Simulation summary

| Formula | Symmetry | Case | Functional | Volume [Å³/atom] | measured |
|---|---|---|---|---|---|
| Sr₄Zr₄O₁₁ | Amm2, no. 38 | - | r2SCAN meta-GGA | 14.7 | - |
| In₄Bi | P3̄m1, no. 164 | - | r2SCAN meta-GGA | 27.8 | - |
| Nb₃W₅ | Im3̄m, no. 229 | - | r2SCAN meta-GGA | 16.5 | - |
| Ag2Ru3Te6S | Pm | - | r2SCAN meta-GGA | 22.2 | - |
| Co₅Si | Amm2, no. 38 | - | r2SCAN meta-GGA | 10.7 | - |
| NaCl-type cadmium sulfide | - | at 2.5 GPa | DFT (PBEsol) | 19.2 | CdS (F-43m) at ambient pressure: volume = 24.81 Å³/atom (diffraction) |
| MoTi₃N₄ | Pmmm, no. 47 | - | r2SCAN+SOC | 9.6 | - |
| ScAl₃P₄S₁₂Se₄ | P1, no. 1 | - | SevenNet-0+D3(BJ) (machine-learned potential) | 22.4 | - |
| Sc₄PdPt₂Ag | R3̄m, no. 166 | - | r2SCAN meta-GGA | 18.2 | - |
| FeO(SO₄) | C2/c, no. 15 | - | r2SCAN+U | 11.7 | - |
| AgICl₂ | C2/m, no. 12 | - | r2SCAN+rVV10 | 27.1 | - |
| YMgGa | P6̄2m, no. 189 | - | r2SCAN meta-GGA | 22.5 | volume = 22.47 Å³/atom (293 K, diffraction) |
| W₄Rh | I4/m, no. 87 | - | r2SCAN+SOC | 15.6 | - |
| Cu5ZnP | P4/mmm | - | r2SCAN meta-GGA | 12.6 | - |
| V2ReAl | P42/mmc | - | MS1 | 13.7 | - |
| Y₂CSb | R3̄m, no. 166 | - | r2SCAN meta-GGA | 22.1 | - |